First-principles data

r²SCAN predicts that CuAu12Al6 (R-3) has a main component Vzz of the EFG tensor at Cu of -0.87 ×10²¹ V/m², a Cu-site field-gradient asymmetry parameter of 0.00, an abs(CQ) for Cu of 4.64 MHz, a position of the highest-frequency peak in the copper NQR spectrum of 2.32 MHz, a main component Vzz of the EFG tensor at Al of 1.84 ×10²¹ V/m² and an Al-site field-gradient asymmetry parameter of 0.76.
GGA-PBEsol predicts that tetragonal Ni5GaAs (No. 123) has a C33 of 272.6 GPa, a C44 of 112.5 GPa, a Poisson's ratio (Hill) of 0.309, a vL (polycrystal) of 5.921 km s⁻¹, a polycrystalline transverse sound velocity of 3.114 km s⁻¹ and a Debye temperature (elastic) of 455.5 K.
r²SCAN+rVV10 gives CoSeI (Pmmn) a density of electronic states at εF of 0.27 per eV per atom.
full matrix elements in PBEsol, on HSE06's bands gives monoclinic Ag2CdSiTeS3 (No. 8) a μn computed using full matrix elements of 390 cm²/Vs and a μp (full-matrix-element calculation) of 21 cm²/Vs.
r²SCAN+rVV10 predicts that triclinic C20H28Ag2N4O10S2 (No. 2) has an elastic constant C44 of 7.1 GPa, an elastic constant C55 of 3.7 GPa, an elastic constant C66 of 7.5 GPa, an elastic constant C14 of 1.8 GPa, an elastic constant C15 of 0.6 GPa and an elastic constant C16 of -2.0 GPa.
HSE predicts that tetragonal Co2In2O7 (No. 141) has a computed Eg (direct) of 1.88 eV.
r²SCAN shifted to the HSE06 gap+SOC gives zinc-blende BeTe an optical absorption coefficient for vertical transitions at a wavelength of 589 nm of 0.00 per μm and a limiting efficiency of a 0.5-micrometre-thick solar cell based on the direct absorption spectrum of 0.0 %.
HSE06+SOC predicts that hole carriers in monoclinic Ca2Sb2O2Se3 (No. 12) has a Seebeck coefficient at 900 K and a carrier concentration of 1e+18 cm⁻³ of 189 uV/K, a Seebeck coefficient at 900 K and a carrier concentration of 1e+19 cm⁻³ of 326 uV/K and a Seebeck coefficient at 900 K and a carrier concentration of 1e+20 cm⁻³ of 169 uV/K.
r²SCAN+rVV10 gives Al2TeSe2 (I41md) an Al-projected mean phonon frequency of 301 cm⁻¹, a Te-projected mean phonon frequency of 89 cm⁻¹ and a Se-projected mean phonon frequency of 153 cm⁻¹.
r²SCAN predicts that ruthenium-99 Mössbauer spectra of tetragonal Co2RuIr9 (No. 123) has an isomeric shift of ruthenium referred to Ru metal of -0.17 mm/s, an eQV_zz(Ru) of -0.04 mm/s, a main component Vzz of the EFG tensor at Ru of -0.54 ×10²¹ V/m² and a Ru-site field-gradient asymmetry parameter of 0.17.
r²SCAN+rVV10 predicts that a (11-20) slab of hexagonal CsScCl3 (No. 194) (half a plane of Cl termination above CsScCl) has a specific surface energy of 0.26 J m-2.
HSE06+SOC gives tetragonal Ga2Te5 (No. 87) an undoped conductivity σ divided by scattering time τ at 900 K of 0.0031 ×10¹⁸ per Ω m s.
r²SCAN gives hexagonal Tb3CuSiS7 (No. 173) a volume per atom of 20.2 Å^3/atom.
GGA-PBEsol predicts that MnF3 (Pm-3m) (spins alternating (001) planes) has a volume per atom of 14.1 Å^3/atom. In the lab, MnF3 (C2/c) shows a volume of 12.55 Å³/atom (diffraction).
GGA-PBEsol gives hexagonal CsAlSi (No. 194) a lowest ω_opt(Γ) (< 0 if imaginary) of 38.72 cm⁻¹.
r²SCAN predicts that monoclinic BaSr2Nb4O8Te (No. 11) has a volumetric mass density of 6.07 g cm⁻³, a decomposition energy ΔEd (compound minus competing phases) of 63 meV atom⁻¹ and a cohesive energy of 6.25 eV atom⁻¹.